Simulation summary

83.7SiO2-16.3La2O3 glass (mol%) by r2SCAN+rVV10 (remark: a learned potential made the glass) => vibrational entropy S_vib at room temperature 2.08 k_B per atom, zero-point energy (ZPE) 90.9 meV per atom
BiCu3Ni4O12 (Im-3) by r2SCAN+U => E_hull 22 meV per atom, Fermi-level density of states 0.18 per eV per atom, γ_bare 8.4 mJ/(mol K²), ρ 7.25 g/cc, ΔEf with SOC -0.897 eV/atom
Heusler NbCo2Al (Fm-3m) by PBEsol+DMFT => Sommerfeld parameter γ 25.992 mJ/(mol K²)
K2Li14Pb3O14 (Immm) by r2SCAN => vibrational entropy S_vib at T = 50 K 43 J/(mol K), vibrational entropy S_vib at T = 100 K 145 J/(mol K), vibrational entropy S_vib at T = 200 K 386 J/(mol K), vibrational entropy S_vib at T = 298 K 610 J/(mol K), vibrational entropy S_vib at T = 600 K 1102 J/(mol K), vibrational entropy S_vib at T = 1000 K 1502 J/(mol K)
marcasite-type CrSb2 by r2SCAN => vibrational entropy S_vib at T = 50 K 13.8 J/(mol K), vibrational entropy S_vib at T = 100 K 41.1 J/(mol K), vibrational entropy S_vib at T = 200 K 83.1 J/(mol K), vibrational entropy S_vib at T = 298 K 111.0 J/(mol K), vibrational entropy S_vib at T = 600 K 162.0 J/(mol K), vibrational entropy S_vib at T = 1000 K 199.8 J/(mol K) [expt.: standard entropy 115 J/(mol K) (298.15 K, adiabatic calorimetry from 5 K)]
Sr2NiSbO6 (I4/m) by r2SCAN+U => vibrational entropy S_vib at T = 50 K 13 J/(mol K), vibrational entropy S_vib at T = 100 K 54 J/(mol K), vibrational entropy S_vib at T = 200 K 144 J/(mol K), vibrational entropy S_vib at T = 298 K 218 J/(mol K), vibrational entropy S_vib at T = 600 K 373 J/(mol K), vibrational entropy S_vib at T = 1000 K 496 J/(mol K)
MgCo3B2 (P6422, No. 181) by r2SCAN => E_hull 8 meV per atom, cohesive energy of the solid 4.91 eV/atom, Fermi-level density of states 0.34 per eV per atom, γ_bare 4.74 mJ/(mol K²), ρ 6.27 g/cc
monoclinic Sm2O3 by r2SCAN => vibrational entropy S_vib at T = 50 K 12.0 J/(mol K), vibrational entropy S_vib at T = 100 K 36.0 J/(mol K), vibrational entropy S_vib at T = 200 K 83.5 J/(mol K), vibrational entropy S_vib at T = 298 K 122.0 J/(mol K), vibrational entropy S_vib at T = 600 K 200.5 J/(mol K), vibrational entropy S_vib at T = 1000 K 262.0 J/(mol K) [expt.: standard entropy 151 J/(mol K) (monoclinic, 298 K)]
CoPtSn8 (C222, No. 21) by PBEsol+DMFT => Sommerfeld parameter γ 9.14 mJ/(mol K²)
MoIrGe (F-43m, No. 216) by PBEsol+DMFT => Sommerfeld parameter γ 7.668 mJ/(mol K²)
Ag5Cd8 (I-43m, No. 217) by r2SCAN => E_hull 0.0 meV per atom, cohesive energy of the solid 1.83 eV/atom, Fermi-level density of states 0.14 per eV per atom, γ_bare 4.3 mJ/(mol K²), ρ 9.51 g/cc
amorphous Hf71Al29 oxynitride with 10% N by r2SCAN+rVV10 (remark: a learned potential made the glass) => vibrational entropy S_vib at room temperature 2.21 k_B per atom, zero-point energy (ZPE) 73.8 meV per atom
Ti2NbAlB8 (P6/mmm, No. 191) by r2SCAN => E_hull 34 meV per atom, cohesive energy of the solid 6.48 eV/atom, Fermi-level density of states 0.22 per eV per atom, γ_bare 6.2 mJ/(mol K²), ρ 4.80 g/cc
Ta3ZrVN5 (P3m1, No. 156) by PBEsol+DMFT => Sommerfeld parameter γ 6.17 mJ/(mol K²)
La2MgZn3 (P-3m1) by r2SCAN => E_hull 36 meV per atom, cohesive energy of the solid 2.64 eV/atom, Fermi-level density of states 0.64 per eV per atom, γ_bare 9.12 mJ/(mol K²), ρ 5.80 g/cc
OsIr3Al4 (Im-3m) by r2SCAN, harmonic => r2SCAN first phonon gap ω_top/ω_bottom (no gap = 1) 1.5, r2SCAN zero-point vibrational energy 44.2 meV per atom, vib. entropy (298 K, r2SCAN) 208.0 J/(mol K)
Zn4Ga5Al2 (C2/m, No. 12) by r2SCAN => E_hull 100 meV per atom, cohesive energy of the solid 2.38 eV/atom, Fermi-level density of states 0.34 per eV per atom, γ_bare 8.8 mJ/(mol K²), ρ 5.88 g/cc
CoNiAl6 (R3m, No. 160) by PBEsol+DMFT => Sommerfeld parameter γ 25.272 mJ/(mol K²)
Na2W2O7 (Ima2, No. 46) by a learned potential, harmonic, on a structure that the potential relaxed and DFT didn't => upper-to-lower edge frequency ratio of the lowest phonon band gap (machine-learning potential, 1 if no gap) 1.29, zero-point energy from a machine-learned potential 66.8 meV per atom, vibrational entropy at 298 K from a machine-learning potential 244 J/(mol K) [expt.: Na2W2O7 (Cmce): standard entropy 60.8 cal/(mol K) (298 K)]
LiPu4O12 (C2/m, No. 12) by r2SCAN => E_hull 102 meV per atom, cohesive energy of the solid 5.50 eV/atom, Fermi-level density of states 0.09 per eV per atom, γ_bare 3.7 mJ/(mol K²), ρ 7.50 g/cc, ΔEf with SOC -2.726 eV/atom
Ti2PdCu3Al2 (P-4m2, No. 115) by r2SCAN => E_hull 0.0 meV per atom, cohesive energy of the solid 4.50 eV/atom, Fermi-level density of states 0.30 per eV per atom, γ_bare 5.68 mJ/(mol K²), ρ 6.72 g/cc
Ni7Sn (Fm-3m, No. 225) by PBEsol+DMFT => Sommerfeld parameter γ 79.928 mJ/(mol K²)
Ba3SiO5 (I4/mcm) by r2SCAN, harmonic => r2SCAN first phonon gap ω_top/ω_bottom (no gap = 1) 1.16, r2SCAN zero-point vibrational energy 57.2 meV per atom, vib. entropy (298 K, r2SCAN) 248.4 J/(mol K)
HfZr2GeO8 (C2/m, No. 12) by PBEsol => lowest Γ-point phonon frequency excluding acoustic modes (imaginary reported as negative) 73.76 1/cm, αV/3 (300 K) 3.380 ppm/K, average Grüneisen parameter at room temperature 0.791, heat capacity at room temperature under constant pressure 230.0 J/(mol K), entropy at 298.15 K 224.0 J/(mol K)